compound	space group	system	functional	remark	result	measured
alpha-Sr2VO4	I4/mmm	-	r2SCAN meta-GGA	-	a-axis lattice constant 3.794 angstrom; unit-cell parameter c 12.70 angstrom; theoretical density 5.270 g cm⁻³; mean NN distance 2.096 angstrom; minimum first-shell distance around Sr 2.490 angstrom; longest Sr–neighbour distance in the first coordination sphere 2.686 angstrom	a = 3.837, c = 12.569 Å (single crystal, single-crystal diffraction)
C8H10BrNO	P-1	-	r2SCAN+rVV10	-	slope of Eg versus pressure -20.5 meV/GPa; calculated band-gap deformation potential dE_g/d ln V 0.32 eV; calculated volume deformation potential of the minimum direct band gap 0.30 eV; K 15.8 GPa	-
amorphous CaZrO3 on GaN	-	-	r2SCAN with hybrid band edges	a learned potential made the glass	hole tunneling barrier 1.033 eV	-
CaGe₄O₉	C2	-1% (010) biaxial strain	r2SCAN meta-GGA	-	lowest zone-center optical phonon frequency (negative if imaginary) 102.8 cm^-1; orientationally averaged electronic relative permittivity εr,∞ 3.271; n∞ (orientational average) 1.808	-
Fe₅Sn	P3̄m1	-	r2SCAN meta-GGA	-	spectral width of the hyperbolic regime 0.00 eV; average interband ε₂ between 800 and 2500 nm 32	-
Ba₂ScBiO₆	R3̄	-	HSE06 hybrid DFT	doubtful	me* 0.53 m_0	-
Y₃CuSnS₇	P6₃	+1% (0001) biaxial strain	DFT (PBEsol)	-	lowest zone-center optical phonon frequency (negative if imaginary) 57.53 cm^-1; orientationally averaged electronic relative permittivity εr,∞ 8.496; n∞ (orientational average) 2.915	-
CuV₂O₆ (copper metavanadate)	Pbam	-	HSE06 hybrid DFT	-	formation energy from the elements -2.0 eV/atom	-
(110)-oriented Cs₃YF₆ surface	I4/mmm	half a layer of Cs termination above 2 F, from the bulk band edges	r2SCAN meta-GGA	-	surface EA 0.1 eV	-
NaBiH₂F₈	P1̄	-	HSE06 hybrid DFT	-	calculated electronic band gap 5.1 eV	-
HgGa4As4S	R3m	+1.2% biaxial strain in the (10-10) plane	HSE06 hybrid DFT	-	calculated electronic band gap 0.9 eV	-
YTe contact on H-terminated diamond(110)	-	-	r2SCAN meta-GGA	-	specific interface energy γi -0.81 J/m^2	-
nitratine (sodium nitrate)	-	-	r2SCAN meta-GGA	-	centre of the most intense infrared absorption band 1377 cm^-1; intensity of the strongest infrared line 1807 km/mol; ΣI_IR 2075 km/mol; maximum polar-mode LO frequency ωLO 1487 cm^-1	-
YPt₂Ge₂	P4/nmm	3 GPa	DFT (PBEsol)	-	lowest zone-center optical phonon frequency (negative if imaginary) 53.37 cm^-1	-
SrZn₂Al₂	P4/mmm	-	r2SCAN meta-GGA	-	average volume per atom 20 Å³ per atom	-
GdYCBr2	P3m1	-	r2SCAN+rVV10	-	monolayer total magnetic moment 7 μB per formula unit; overall nucleus-to-nucleus thickness of the 2D sheet 6.55 angstrom; relaxation strain of the exfoliated layer 0.0 %; repeat distance per layer in the bulk 9.76 angstrom; nearest atom-pair distance across the interlayer gap 3.88 angstrom	-
C₁₀H₁₀Cl₄N₆Zn	Cmc2₁	-	r2SCAN+rVV10	-	closest N–H contact distance 1.02 angstrom; closest C–H contact distance 1.08 angstrom; closest C–N contact distance 1.32 angstrom; closest Zn–Cl contact distance 2.24 angstrom; closest H–Cl contact distance 2.31 angstrom	-
BiTa3O9	P21/m	-	r2SCAN meta-GGA	-	splitting of the top two valence bands 0.15 eV	-
BaCeO3	Pm-3m	-	r2SCAN meta-GGA	-	conduction-band density-of-states effective mass 47 m_0; 300 K effective density of conduction-band states NC 8.1e+21 cm^-3; energy separation to the next conduction band 0.15 eV; hole eff. mass 1.0 m_0; valence-band density-of-states effective mass 4.5 m_0; Nv at 300 K 2.4e+20 cm^-3	-
Zr2Si3C5	Imm2	-	HSE06 hybrid DFT	-	DOS within ~0.2 eV of EF 0.082 states/eV per atom	-
NbAuAl	I4mm	-	r2SCAN meta-GGA	-	L* 77; CIE a* 5; CIELAB b* -4; CIELAB chroma C* 6	-
NbSn₄S₆Se₄	P3m1	+1.2% shear, axes [112̄0] and [11̄00]	r2SCAN+D3(BJ)	-	mean NN distance 2.590 angstrom; minimum first-shell distance around Nb 2.523 angstrom; longest Nb–neighbour distance in the first coordination sphere 2.657 angstrom	-
Bi2SeS2	R-3m	-	r2SCAN+rVV10	-	formation energy from the elements -0.4 eV/atom	-
Ba₅Pd₂Zn₅	C2/m	-	r2SCAN meta-GGA	-	400–700 nm absorption cross section per volume of a sphere in water in the small-particle limit 34 μm²/μm³; 700–1350 nm absorption cross section per volume of a sphere in water in the small-particle limit 6.5 μm²/μm³	-
ErHfZnSi₂	Pmmn	-	r2SCAN meta-GGA	4f moments left out	net spin moment 0.0 μ_B/atom	-
ThCo2Sn2	P4/nmm	-	r2SCAN meta-GGA	-	net spin moment 0.0 μ_B/atom	-
BiIn₂S₄	P4/nnc	-	r2SCAN meta-GGA	-	ε_inf 6.21; min ω_opt(Γ) 25 cm^-1; maximum phonon frequency ω_max at Γ (with NAC) 351 cm^-1; wavenumber of the lowest infrared-active vibration 36 cm^-1; static birefringence 1.22	-
Ru₂IrO₅	Pmn2₁	-	r2SCAN meta-GGA	-	formation energy from the elements -1.0 eV/atom	-
ordered HfSi₀.₅Ge₀.₅O₄	I4̄m2	-	SevenNet-0 (machine-learned potential)	-	formation energy from the elements -2.9 eV/atom	-
β-Al1.25In0.25Ga0.5O3/β-(Al0.25Ga0.75)2O3, coherently strained to (010)-oriented β-(Al0.25Ga0.75)2O3	-	-	a dielectric-dependent hybrid + SOC	this method failed a lab check: barrier for holes	valence band offset (β-Al1.25In0.25Ga0.5O3 relative to β-(Al0.25Ga0.75)2O3) -0.186 eV	-
Ta3Al	P4/mmm	-	WC	-	DOS within ~0.2 eV of EF 0.636 states/eV per atom	-
La₃BC₂Br₂	Pnma	-	r2SCAN meta-GGA	-	calculated electronic band gap 0.0 eV	-